BaNb2O6 in Pbam | HSE06 | theoretical electronic band gap: 4.13 eV [experimental value: BaNb2O6 (C2221): band gap = 3.84 eV (powder, diffuse reflectance)]